| Compound | Symmetry | Case | observed | Theory | Result |
|---|---|---|---|---|---|
| chalcostibite copper antimony disulphide | Pnma | +3% uniaxial strain parallel to [100] | unstrained CuSbS2 (Pnma): thermal conductivity = 1.5 W/(m K) (300 K) | DFT (r2SCAN) | lowest zone-center optical phonon frequency (negative if imaginary) 34.27 1/cm; direction-averaged lattice contribution to the thermal conductivity at room temperature 2.792 W/mK; average κL at room temperature (isotopically pure) 2.800 W/mK |
| Pb2CaSbBr2Cl | P4/mmm | - | - | rev-vdW-DF2 | lowest zone-center optical phonon frequency (negative if imaginary) 20.28 1/cm |